GGA-PBEsol predicts that a (10-10) film of InPdPtLa (thickness ~8 Å, Lu replacing the outermost La atoms) has a workfunction of 4.0 eV. r²SCAN predicts that Sr2PdCu3Sn4 (C222) has a DOS near E_F (about ±0.4 eV) of 0.424 states/eV per atom. r²SCAN+rVV10 gives R-3m PtTe(0001) on R-3m NaTmS2(0001) a shortest nearest-neighbour distance across the interface of 3.25 Å and an interface dipole of 1.50 eV. r²SCAN gives Ga2MgSiN4 (No. 121) a Fröhlich polaron binding energy E_p (hole) of 123 meV and a large-polaron binding energy for electrons of 60 meV. r²SCAN gives Hf4In5Al (P4/m) an absorptive part ε_2 of the interband dielectric function averaged from 800 to 2500 nm of 31. HSE predicts that Fe2NaBr8 (No. 2) has a largest sphere-integrated Fe moment magnitude of 3.89 μ_B and a largest sphere-integrated Br moment magnitude of 0.19 μ_B. r²SCAN gives SnNbHf (No. 129) a (ρλ)_max (worst transport axis) of 26.4 ×10⁻¹⁶ Ω m². r²SCAN gives CuPdLaSi2 (No. 119) a formation energy of -0.8 eV/atom. r²SCAN+rVV10 with HSE06 band edges gives Cr on Sr's site in rock-salt SrS (Fm-3m) (in the growth that favours it most) a formation energy in the +3 charge state with the Fermi level at the valence band maximum of 0.70 eV, a formation energy in the +1 charge state with the Fermi level at the valence band maximum of -0.28 eV, a formation energy in the 0 charge state with the Fermi level at the valence band maximum of 1.39 eV and a formation energy in the -1 charge state with the Fermi level at the valence band maximum of 4.16 eV. r²SCAN+rVV10 gives I4/mcm CuAl2(101) on P63/mmc Be(0001) a work per unit area to separate the interface into two free surfaces of 2.46 J/m2, a shortest nearest-neighbour distance across the interface of 2.23 Å and a ΔΦ (CuAl2 relative to Be) of -0.80 eV. r²SCAN+rVV10 predicts that Y2CuInTe4 (Cmcm) has a B/G of 1.99, a P-wave velocity V_P of 3.42 km/s, a transverse sound velocity of 1.88 km/s, a v_m of 2.09 km/s, a Debye temp. of 200 K and a minimum lattice thermal conductivity of 0.41 W/mK. r²SCAN predicts that Nb3N2 (No. 167) has a formation energy of -1.1 eV/atom. As measured, unstrained CrPt3 (Pm-3m) has an ordered moment of 2.88 μB (for Cr, polarized neutron diffraction). AM05 predicts that L12 CrPt3 (Pm-3m) (+2.25% biaxial strain in the (110) plane) has a DOS near E_F (about ±0.2 eV) of 1.250 states/eV per atom, a Fermi velocity averaged over the Fermi surface of 2.882 10⁵ m/s, a near-E_F spin polarization of 58.72 %, a largest on-site spin moment of 2.707 μ_B, an E_strained − E_unstrained of 20.79 meV/atom and an average in-plane stress (tensile positive) of 10.16 GPa. r²SCAN+rVV10 gives ordered PbS0.5Te0.5 (No. 123) a calculated E_g (direct) of 0.281 eV. r²SCAN+SOC predicts that electrons in Mg3ZnS4 (P-43m) has a thermoelectric power at room temperature and a carrier density of 1e+18 cm⁻³ of -324 μV/K, a thermoelectric power at room temperature and a carrier density of 1e+19 cm⁻³ of -144 μV/K and a thermoelectric power at room temperature and a carrier density of 1e+20 cm⁻³ of -39 μV/K. r²SCAN predicts that silver(I) selenide (No. 63) has a 4d-projected electron count per Ag site in the occupied bands of 9.8, an occupied Ag 4d band centre relative to the VBM of -3.96 eV, a 4p-projected electron count per Se site in the occupied bands of 4.8 and an occupied Se 4p band centre relative to the VBM of -3.14 eV. r²SCAN shifted to the HSE06 gap gives TiZrMg2N4 (No. 10) a calculated absorption onset relative to the band gap of 1.07 eV, a direct absorption onset at α = 10 μm⁻¹ of 2.89 eV, an α_dir(589 nm) of 0.35 per μm and a limiting efficiency of a 0.5-micrometre-thick solar cell based on the direct absorption spectrum of 11.2 %. r²SCAN gives a defect pair of Si incorporated on the La sublattice and a vacancy on the La sublattice (SiLa–VLa) in A-lanthanum(III) oxide (remark: the host may rearrange around Si_La–v_La(0); Si_La–v_La can rearrange into a lower defect) a metastable (0/-1) defect level above the top of the valence band of 0.60 eV. BEEF-vdW gives Mg3BeTe4 (No. 215) a formation energy of -0.7 eV/atom. GGA-PBEsol predicts that Bi2KCsO4 (No. 5) has a lowest optical phonon frequency at Γ (imaginary shown as negative) of 38.45 1/cm, a mean clamped-ion dielectric constant of 4.043 and a long-wavelength index of refraction (isotropic average) of 2.011. r²SCAN+rVV10 gives C6H4N2O7U (No. 5) a 2p-projected electron count per O site in the occupied bands of 4.6, an occupied O 2p band centre relative to the VBM of -2.86 eV, a 2p-projected electron count per N site in the occupied bands of 3.5, an occupied N 2p band centre relative to the VBM of -4.05 eV, a 1s-projected electron count per H site in the occupied bands of 0.5 and an occupied H 1s band centre relative to the VBM of -6.03 eV. r²SCAN gives BiLuO4 (No. 13) a formation energy of -2.2 eV/atom. HSE gives PdMo2Hf3 (No. 123) (using the Nb3Mo2Pd cell parameters) a DOS near E_F (about ±0.2 eV) of 0.648 states/eV per atom. PET-OMAD-S (machine-learned potential) predicts that Ga2NAs (R3m) has a bulk modulus of 95 GPa. r²SCAN+D3(BJ) predicts that NaLiTa2O6 (R3) (R3 order with 23% unlike pairs) has a formation energy of -2.7 eV/atom. r²SCAN predicts that Al6CrZr (No. 123) has a total magnetic moment per atom of 0.3 μB/atom. r²SCAN+rVV10 gives Bi2DyK3Se6 (No. 12) (remark: 4f levels left out) an E above hull of 0.0 meV/atom, a density of 5.50 g/cm3 and a formation energy with SOC of -1.259 eV/atom. GGA-PBEsol predicts that InCuZr (No. 186) (using the ZrAuIn cell parameters) has a lowest optical phonon frequency at Γ (imaginary shown as negative) of 84.68 1/cm. r²SCAN gives FeMn3Sc2 (No. 63) a shear modulus of 60 GPa and a Young's modulus of 142 GPa. r²SCAN+U gives CoZnLi2F6 (No. 146) a formation energy of -2.8 eV/atom. r²SCAN gives Sr2Pd3InAs4 (P-4m2) a (ρλ)_max (worst transport axis) of 35.7 ×10⁻¹⁶ Ω m². r²SCAN predicts that SnBe2SiP4 (No. 82) has a strongest infrared line wavenumber of 554 1/cm, an infrared intensity I_IR of the strongest IR-active phonon of 990 km/mol, a sum of IR intensities of 2762 km/mol and a maximum polar-mode LO frequency ω_LO of 614 1/cm.